Calculated properties

Sn(NH2)I (space group #71) / optB86b-vdW / V/N 22.4 Å³ per atom
HfOS (space group P213) / r²SCAN+rVV10 / V/N 15.1 Å³ per atom
CaO·H2O (space group #62) / PBE / V/N 9.4 Å³ per atom; vs expt.: CaH2O2 (P-3m1): volume 10.96 Å³/atom (298 K, diffraction)
α-GeTe, +1% (0001) biaxial strain / r²SCAN / V/N 28.2 Å³ per atom; vs expt.: unstrained GeTe (Fm-3m): volume 27.16 Å³/atom (diffraction)
Li8SnSi (space group #12) / r²SCAN / V/N 16.7 Å³ per atom
SrC2-I, uniaxial strain ∥ [110]: +1% / PBEsol / V/N 18.6 Å³ per atom; vs expt.: unstrained SrC2 (I4/mmm): volume 19.09 Å³/atom (diffraction)
YbPd (space group #198) / r²SCAN+rVV10 / V/N 20.9 Å³ per atom; vs expt.: YbPd (Pm-3m): volume 20.48 Å³/atom (diffraction)
Rb2SrGe4 (space group #160) / HSE06 / V/N 32.3 Å³ per atom